Computed values

Q: What does PBE+U give for MnP-type CrAs?
A: The isotropic shear modulus is 41.8 GPa, the isotropic Young's modulus is 107 GPa, the isotropic Poisson's ratio is 0.286, the elastic constant C11 is 121 GPa, the elastic constant C12 is 60.0 GPa and the elastic constant C13 is 63.3 GPa.

Q: What does rev-vdW-DF2 give for chalcopyrite CdSnAs2?
A: The isotropic shear modulus is 22.5 GPa, the isotropic Young's modulus is 58.7 GPa, the isotropic Poisson's ratio is 0.304, the elastic constant C11 is 69.4 GPa, the elastic constant C12 is 40.4 GPa and the elastic constant C13 is 40.5 GPa.
As measured, it has a Young's modulus of 75.3 GPa.

Q: What does MS2 give for Bi12SiO20 (I23)?
A: The isotropic shear modulus is 33.4 GPa, the isotropic Young's modulus is 85.2 GPa, the isotropic Poisson's ratio is 0.277, the elastic constant C11 is 129 GPa, the elastic constant C12 is 31.1 GPa and the elastic constant C13 is 31.1 GPa.
In the lab, Bi12SiO20 (I23) shows a shear modulus of 33 GPa, a Young's modulus of 84 GPa, a Poisson's ratio of 0.28, a C11 of 129 GPa (sillenite) and a C12 of 30.2 GPa.

Q: What does LAK give for rock-salt EuS (#225)?
A: The isotropic shear modulus is 39.5 GPa, the isotropic Young's modulus is 95.7 GPa, the isotropic Poisson's ratio is 0.212, the elastic constant C11 is 135 GPa, the elastic constant C12 is 15.5 GPa and the elastic constant C13 is 15.5 GPa.
Experiment gives it a C11 of 131 GPa (cubic, 77 K) and a C12 of 11 GPa (cubic, 77 K).

Task: estimate the r2SCAN+rVV10 result for buetschliite (K2Ca(CO3)2).
Answer: isotropic shear modulus 23.8 GPa, isotropic Young's modulus 62.7 GPa, isotropic Poisson's ratio 0.320, elastic constant C11 138 GPa, elastic constant C12 45.7 GPa and elastic constant C13 37.2 GPa

Task: estimate the r2SCAN+D4 result for hcp Tc (#194).
Answer: isotropic shear modulus 134 GPa, isotropic Young's modulus 354 GPa, isotropic Poisson's ratio 0.318, elastic constant C11 516 GPa, elastic constant C12 259 GPa and elastic constant C13 196 GPa
As measured, it has a shear modulus of 123 GPa (hcp, polycrystal, 298 K), a Young's modulus of 322 GPa (hcp, polycrystal, 298 K) and a Poisson's ratio of 0.31 (hcp).

Task: estimate the RPBE result for rock-salt YbS.
Answer: isotropic shear modulus 44.8 GPa, isotropic Young's modulus 105 GPa, isotropic Poisson's ratio 0.168, elastic constant C11 135 GPa, elastic constant C12 11.3 GPa and elastic constant C13 11.3 GPa

Q: What does HSE06+D3 give for bixbyite Sc2O3?
A: The isotropic shear modulus is 91.0 GPa, the isotropic Young's modulus is 236 GPa, the isotropic Poisson's ratio is 0.296, the elastic constant C11 is 301 GPa, the elastic constant C12 is 138 GPa and the elastic constant C13 is 138 GPa.
When it is measured, the shear modulus is 90.5 GPa (on a polycrystal), the Young's modulus is 220 GPa (cubic, 293 K) and the Poisson's ratio is 0.288 (polycrystal, 99.8% dense, ultrasonic pulse-echo).

Task: estimate the revPBE result for cubic BaF2 (#225).
Answer: isotropic shear modulus 22.1 GPa, isotropic Young's modulus 57.3 GPa, isotropic Poisson's ratio 0.297, elastic constant C11 80.3 GPa, elastic constant C12 30.4 GPa and elastic constant C13 30.4 GPa
In the lab, it shows a shear modulus of 25.2 GPa (295 K, Hill average of single-crystal elastic constants), a Young's modulus of 66.03 GPa (surface modulus of uncoated optical substrate), a Poisson's ratio of 0.31 (cubic, 293 K, polycrystal average from single-crystal data), a C11 of 90.7 GPa (frankdicksonite, single crystal, 298 K) and a C12 of 40.02 GPa (cubic, single crystal, 298 K).

Task: estimate the r2SCAN result for BaMgF4 (#36).
Answer: isotropic shear modulus 34.0 GPa, isotropic Young's modulus 86.1 GPa, isotropic Poisson's ratio 0.265, elastic constant C11 142 GPa, elastic constant C12 34.9 GPa and elastic constant C13 66.7 GPa
As measured, BaMgF4 (Cmc21) has a shear modulus of 33.18 GPa (orthorhombic, 293 K, Hill average of measured single-crystal constants, ultrasonic pulse) and a Poisson's ratio of 0.269 (orthorhombic, 293 K, Hill average of single-crystal constants, ultrasonic pulse).

Q: What does vdW-DF-cx give for Cd2SiO4 (Fddd)?
A: The isotropic shear modulus is 41.6 GPa, the isotropic Young's modulus is 112 GPa, the isotropic Poisson's ratio is 0.349, the elastic constant C11 is 187 GPa, the elastic constant C12 is 68.1 GPa and the elastic constant C13 is 132 GPa.